Calculated properties

Calculations on CrO2 (chromium dioxide) (space group C2/m, No. 12) with r²SCAN+U yield a shear modulus of 79 GPa and a Young's modulus of 207 GPa.
Calculations on Cd(IO3)2 (space group P21/c) with r²SCAN+D4 yield a V/N of 15 A^3/atom. Measurements on Cd(IO3)2 (P212121) find a volume of 15.86 Å³/atom (diffraction).
Calculations on Al2 Cu1 Ti1 (space group P-6m2, No. 187) with DFT (r2SCAN) yield a c13 of 74.21 GPa, a c33 of 260.4 GPa, a c44 of 95.83 GPa, a Drude plasma energy ħω_p averaged over directions of 4.260 eV, an intraband plasma frequency ωp (E ∥ ab) of 5.064 eV and an intraband plasma energy for polarisation parallel to the c axis of 1.780 eV.
With DFT (r2SCAN), we obtain for Al3 Hf2 V1 (space group P63/mmc, No. 194) (spin polarization neglected) a D_calc of 7.88 g/cc, a crystal binding energy relative to isolated atoms of 5.09 eV/atom and a density of states at the Fermi level of 0.95 per eV per atom.
Calculations on HfZrIrGe (space group Pmmn) with DFT (PBE) yield a V/N of 19 A^3/atom.
Calculations on Bi1 La1 O3 (space group Pnma, No. 62) with hybrid DFT (HSE06) yield a theoretical bandgap energy of 3.6 eV.
With LAK, we obtain for CrMo3 (space group Fm-3m) a V/N of 15 A^3/atom.
Calculations on orthorhombic silicon diarsenide (space group Pbam, No. 55) with r²SCAN+rVV10 yield a theoretical smallest direct band-gap energy Eg,dir of 1.29 eV.
Calculations on LuAsO4 (space group I41/amd) with DFT (PBEsol) yield a V/N of 13 A^3/atom. Measurements on LuAsO4 (I41/amd) find a volume of 12.53 Å³/atom (diffraction).
Calculations on Lu (lutetium) (space group P63/mmc, No. 194) with revPBE yield a V/N of 30 A^3/atom. When it is measured, the volume is 29.50 Å³/atom (diffraction).
Calculations on Hg1 Mn1 O6 Te1 (space group P312, No. 149) with r²SCAN+U yield a maximum on-site magnetic moment of 2.63 Bohr magnetons, a saturation magnetisation μ_0M_s of 0.32 T and a magnetic energy difference ΔE = E_other − EFM (lowest-energy other order) of 1 meV per magnetic atom.
Calculations on a sheet of ordered InSe0.5S0.5 (space group P3m1, No. 156) (1 layer thick) with PBE+D3(BJ) yield a cleaving energy of 0.3 J/m².
With time-dependent LDA, we obtain for Hf1 N1 Re1 (space group P4/nmm, No. 129) a position of the main maximum of −Im(1/ε) in TD-DFT of 25.5 eV.
Calculations on C4 U1 W4 (space group I4/m, No. 87) with DFT (r2SCAN) yield a formation energy per atom of -0.2 eV/atom.
Calculations on MgMn2Bi2 (space group P-3m1) with DFT (r2SCAN) yield a D_calc of 7.05 g/cc, an energy relative to the most stable decomposition products of 84 meV per atom and a crystal binding energy relative to isolated atoms of 2.59 eV/atom.
With DFT (r2SCAN), we obtain for TlCrI3 (space group C2/c) a V/N of 39 A^3/atom.
With DFT (PBEsol), we obtain for B6O (boron suboxide) (space group R-3m, No. 166) (remark: doubtful) a directionally averaged hole effective mass (harmonic mean) of 0.542 mₑ.
Calculations on PtS (platinum(II) sulfide) (space group P42/mmc, No. 131) (at 4 gigapascals) with DFT (r2SCAN) yield a V/N of 18 A^3/atom. As measured, PtS (P42/mmc) at ambient pressure has a volume of 18.36 Å³/atom (diffraction).
Calculations on Cr2 Li3 Mn1 O6 (space group P-1, No. 2) with r²SCAN+U yield a theoretical smallest direct band-gap energy Eg,dir of 1.92 eV.
With DFT (PBEsol), we obtain for cubic Laves phase SrPd2 (space group Fd-3m, No. 227) a V/N of 20 A^3/atom. When it is measured, the volume is 19.77 Å³/atom (diffraction).
Calculations on CaIn2 (space group Fd-3m) with DFT (PBEsol) yield a formation energy per atom of -0.4 eV/atom.
With r²SCAN+rVV10, harmonic, we obtain for TiS2 (space group R-3m) a frequency of the lowest-lying optic mode at the Brillouin-zone centre (r²SCAN, imaginary taken as negative) of 131 1/cm, an ω_max(Γ) (r2SCAN, no LO-TO splitting) of 378 1/cm, a r2SCAN frequency of the softest cell-doubling mode (imaginary shown as negative) of -53 1/cm, a r2SCAN most negative phonon frequency (0 if no imaginary modes) of -53 1/cm and a r²SCAN maximum phonon frequency ω_max of 399 1/cm.
With MEAM (force field), we obtain for B2 PdCu (under biaxial strain of -2.4% in the (001) plane) a min. optical phonon freq. at Γ (imag. as negative) of 168.9 1/cm.
Calculations on O3 Rb2 Zn2 (space group Pbam, No. 55) (gap: HSE06, wavelength: 589, thickness: 500) with r²SCAN with independent particles and HSE06's gap yield a polarization anisotropy of the absorption onset of 1.12 eV, an α at λ = 589 nm of 0.00 per μm, a theoretical maximum solar cell efficiency for a film 500 nm thick of 7.9 % and an independent-particle electronic dielectric constant of 3.16.